Calculated properties

r²SCAN predicts that beta-NbPd3 has an E above hull of 0.0 meV per atom, a crystal binding energy relative to isolated atoms of 5.12 eV/atom, an electronic density of states at the Fermi level N(E_F) of 0.40 per eV per atom, a Sommerfeld constant without mass enhancement of 3.80 mJ/(mol K²) and a density of 11.2 g/cc.
r²SCAN gives MgPd2Sn [Fm-3m] a vibrational contribution to the entropy at 50 K of 24.0 J/(mol K), a vibrational contribution to the entropy at 100 K of 64.0 J/(mol K), a vibrational contribution to the entropy at 200 K of 121.2 J/(mol K), a vibrational contribution to the entropy at 298 K of 158.8 J/(mol K), a vibrational contribution to the entropy at 600 K of 226.8 J/(mol K) and a vibrational contribution to the entropy at 1000 K of 277.2 J/(mol K).
r²SCAN+rVV10 gives In2S3 [Cmc21] a molar heat capacity at constant volume at 50 K of 35.5 J/(mol K), a molar heat capacity at constant volume at 100 K of 70.0 J/(mol K), a molar heat capacity at constant volume at 200 K of 103.5 J/(mol K), a molar heat capacity at constant volume at 298 K of 114.0 J/(mol K), a molar heat capacity at constant volume at 600 K of 122.0 J/(mol K) and a molar heat capacity at constant volume at 1000 K of 123.5 J/(mol K). As measured, In2S3 (I41/amd) has a heat capacity of 118 J/(mol K) (298.15 K, evaluated compilation).
r²SCAN predicts that Sr2Ag4AuZn3 [P-4m2] has an E above hull of 83 meV per atom, a crystal binding energy relative to isolated atoms of 2.53 eV/atom, an electronic density of states at the Fermi level N(E_F) of 0.43 per eV per atom, a Sommerfeld constant without mass enhancement of 10.1 mJ/(mol K²), a density of 7.51 g/cc and a heat of formation with spin-orbit effects included of -0.240 eV/atom.
r²SCAN predicts that ordered Hf0.5Ti0.5Au [P4mm] has an E above hull of 14 meV per atom, a crystal binding energy relative to isolated atoms of 4.99 eV/atom, an electronic density of states at the Fermi level N(E_F) of 0.51 per eV per atom, a Sommerfeld constant without mass enhancement of 2.40 mJ/(mol K²), a density of 14.23 g/cc and a heat of formation with spin-orbit effects included of -0.547 eV/atom.
r²SCAN gives Ba2ZrVS6 [Fm-3m] an E above hull of 93 meV per atom, a crystal binding energy relative to isolated atoms of 5.03 eV/atom, an electronic density of states at the Fermi level N(E_F) of 0.28 per eV per atom, a Sommerfeld constant without mass enhancement of 6.5 mJ/(mol K²) and a density of 4.34 g/cc.
r²SCAN+rVV10 gives BaCu2SnSe4 [Ama2] a vibrational contribution to the entropy at 50 K of 52.8 J/(mol K), a vibrational contribution to the entropy at 100 K of 135.2 J/(mol K), a vibrational contribution to the entropy at 200 K of 252.8 J/(mol K), a vibrational contribution to the entropy at 298 K of 328.0 J/(mol K), a vibrational contribution to the entropy at 600 K of 464.8 J/(mol K) and a vibrational contribution to the entropy at 1000 K of 566.4 J/(mol K).
r²SCAN gives Mg6ZnGa5 [Cmmm] an E above hull of 55 meV per atom, a crystal binding energy relative to isolated atoms of 2.28 eV/atom, an electronic density of states at the Fermi level N(E_F) of 0.33 per eV per atom, a Sommerfeld constant without mass enhancement of 9.5 mJ/(mol K²) and a density of 4.25 g/cc.
r²SCAN predicts that Ti3CoNi2 [P4/mmm] has an E above hull of 47 meV per atom, a crystal binding energy relative to isolated atoms of 5.04 eV/atom, an electronic density of states at the Fermi level N(E_F) of 0.86 per eV per atom, a Sommerfeld constant without mass enhancement of 12.18 mJ/(mol K²) and a density of 6.61 g/cc.
r²SCAN gives LuAgSe2 [P212121] a molar heat capacity at constant volume at 50 K of 49.2 J/(mol K), a molar heat capacity at constant volume at 100 K of 79.2 J/(mol K), a molar heat capacity at constant volume at 200 K of 93.6 J/(mol K), a molar heat capacity at constant volume at 298 K of 96.8 J/(mol K), a molar heat capacity at constant volume at 600 K of 99.2 J/(mol K) and a molar heat capacity at constant volume at 1000 K of 99.6 J/(mol K).
r²SCAN+rVV10 predicts that BaSr3Ir [Pmn21] has an E above hull of 22 meV per atom, a crystal binding energy relative to isolated atoms of 3.27 eV/atom, an electronic density of states at the Fermi level N(E_F) of 0.65 per eV per atom, a Sommerfeld constant without mass enhancement of 7.65 mJ/(mol K²), a density of 4.36 g/cc and a heat of formation with spin-orbit effects included of -0.115 eV/atom.
r²SCAN+rVV10 predicts that Ba2Pd6BiTe [C2/m] has an E above hull of 138 meV per atom, a crystal binding energy relative to isolated atoms of 4.22 eV/atom, an electronic density of states at the Fermi level N(E_F) of 0.36 per eV per atom, a Sommerfeld constant without mass enhancement of 8.6 mJ/(mol K²), a density of 8.63 g/cc and a heat of formation with spin-orbit effects included of -0.581 eV/atom.
r²SCAN predicts that β-GaO(OH) has a vibrational contribution to the entropy at 50 K of 1.6 J/(mol K), a vibrational contribution to the entropy at 100 K of 8.8 J/(mol K), a vibrational contribution to the entropy at 200 K of 29.6 J/(mol K), a vibrational contribution to the entropy at 298 K of 50.0 J/(mol K), a vibrational contribution to the entropy at 600 K of 98.0 J/(mol K) and a vibrational contribution to the entropy at 1000 K of 140.4 J/(mol K). In the lab, GaO(OH) (Pnma) shows a standard entropy of 51.6 J/(mol K) (298.15 K, low-temperature heat capacity calorimetry).
r²SCAN gives Ca4TbO(BO3)3 [Cm] a vibrational contribution to the entropy at 50 K of 23 J/(mol K), a vibrational contribution to the entropy at 100 K of 83 J/(mol K), a vibrational contribution to the entropy at 200 K of 214 J/(mol K), a vibrational contribution to the entropy at 298 K of 326 J/(mol K), a vibrational contribution to the entropy at 600 K of 572 J/(mol K) and a vibrational contribution to the entropy at 1000 K of 783 J/(mol K).
r²SCAN predicts that Nb3Ru [Fm-3m] has a wavenumber of the lowest-lying optical phonon at the Brillouin zone centre (negative if imaginary) of 196.0 cm^-1, an average linear CTE at 300 K of 6.241 ×10⁻⁶ K⁻¹, a Grüneisen γ(300 K) of 1.717, a heat capacity at constant pressure (300 K) of 95.80 J/(mol K) and a S(298.15 K) of 120.32 J/(mol K).
PBEsol+DMFT gives 1T-TiSe2 [P-3m1] (uniaxially strained by +3.6% along [11-20]) a Sommerfeld coefficient of 1.545 mJ/(mol K²).
PBEsol+DMFT predicts that V2MoSe6 [P1] (Cm order) has a Sommerfeld coefficient of 9.603 mJ/(mol K²).
PBEsol+DMFT gives Co4Ag [R-3m] (in the unit cell of Co4Cu) a Sommerfeld coefficient of 45.175 mJ/(mol K²).
r²SCAN gives K2MgRuH6 [P-3m1] a vibrational contribution to the entropy at 50 K of 20 J/(mol K), a vibrational contribution to the entropy at 100 K of 59 J/(mol K), a vibrational contribution to the entropy at 200 K of 120 J/(mol K), a vibrational contribution to the entropy at 298 K of 168 J/(mol K), a vibrational contribution to the entropy at 600 K of 282 J/(mol K) and a vibrational contribution to the entropy at 1000 K of 389 J/(mol K).
PBEsol+DMFT predicts that Lu6CoRhNi4 [I4/mmm] has a Sommerfeld coefficient of 24.77 mJ/(mol K²).
PBEsol+DMFT gives WTiSiC3 [P3m1] a Sommerfeld coefficient of 7.140 mJ/(mol K²).
r²SCAN, quasi-harmonic to first order, at constant pressure, with the electrons' part, if any predicts that Sc5Se6 [C2/m] has a r2SCAN isobaric heat capacity at 300 K of 267 J/(mol K).
PBEsol+DMFT gives Zr4VIrGa2 [I4/mmm] a Sommerfeld coefficient of 21.328 mJ/(mol K²).
r²SCAN+U gives Na4V2(PO4)3 [Cc] an E above hull of 0.0 meV per atom, an electronic density of states at the Fermi level N(E_F) of 0.27 per eV per atom, a Sommerfeld constant without mass enhancement of 13.4 mJ/(mol K²) and a density of 3.23 g/cc.